* RuGaSr₄O₈ (space group No. 65): r2SCAN cell volume per atom 13.6 Å³/atom
* MnNi5 (space group P-62m): r2SCAN optical absorption per unit volume of a small spherical particle in water between 400 and 700 nm 16 μm²/μm³, optical absorption per unit volume of a small spherical particle in water between 700 and 1350 nm 3.9 μm²/μm³
* Ag₂CaF₄ (space group No. 65): r2SCAN shifted to the HSE06 gap long-wavelength limit of the optical refractive index n∞ 1.59, electronic dielectric constant 2.51, real refractive index (589 nm) 1.61, Δn (long-wavelength limit) 0.024, birefringence (λ = 589 nm) 0.029, Abbe value 35
* RuZnLa₂O₆ (space group No. 11): r2SCAN DOS effective mass md* of the conduction band 6.4 m0, conduction band effective density of states Nc at 300 K 4e+20 cm^-3, E(next same-spin CB) − E(lowest CB) 0.01 eV, effective mass (holes) 5.4 m0, valence-band density-of-states effective mass 9.0 m0, valence-band effective DOS at 300 K 6.8e+20 cm^-3
* BiIn₂LiSe₂ (space group No. 119): LDA (remark: doubtful: it includes the strain energy of another functional's geometry) formation enthalpy -0.48 eV per atom
* Fe₁₂O₁₅(OH)₆·H₂O (space group No. 5): r2SCAN+U+rVV10 rigidity modulus 34 GPa, tensile modulus 90 GPa
* LaPdCd (space group P-62m): r2SCAN compression modulus 76 GPa
* PrNaS₂ (space group No. 70): PBE0 largest local spin magnetic moment μ_spin 1.903 μ_B
* VBa₂O₃ (space group No. 12): PET-OMat-S (machine-learned potential) θD from the mean sound velocity 354.7 K
* YbSe₄Cl₆ (space group No. 2): r2SCAN+rVV10 magnetic moment 0.00 Bohr magnetons per atom
* alpha-quartz SiO₂ (space group No. 154), substitutional C on the Si site complexed with interstitial F: PBE0 (remark: C_Si–F_i(+1) can rearrange into a lower defect; C_Si–F_i can rearrange into a lower defect; F_i(+1) can rearrange into a lower defect; F_i can rearrange into a lower defect) complex binding energy ((C(Si)–Fᵢ)⁺ formed from C(Si)⁰ + Fᵢ⁺, energy released on pairing) 1.86 eV
* orthorhombic PbCsBr₃ (space group No. 62): PET-MAD-S 1.6 (machine-learned potential) cell volume per atom 38.5 Å³/atom; vs observed: volume 39.66 Å³/atom (293 K, diffraction)